FeSi (cubic FeSi-type, P213, Z = 4) | experimental | volume of the unit cell 90.23 Å³
Zn2Hg2OF6 (Fd-3m, 88 atoms per cell, diffraction) | experimental | volume of the unit cell 1103 Å³
Tc3P (tetragonal, I-4, 32 atoms per cell) | experimental | volume of the unit cell 433.6 Å³
C8H8N4O2S (Cc, 92 atoms per cell, 293 K, diffraction) | experimental | volume of the unit cell 1015 Å³
LiCl (rock salt, Fm-3m, 8 atoms per cell, X-ray diffraction) | experimental | volume of the unit cell 138.2 Å³
Mg2Sn (Fm-3m, 12 atoms per cell, diffraction) | experimental | volume of the unit cell 309.6 Å³
EuPd2 (Fd-3m, Z = 8) | experimental | volume of the unit cell 467.8 Å³
FePH3C4O4 (Cc, 52 atoms per cell, 123 K, diffraction) | experimental | volume of the unit cell 731.1 Å³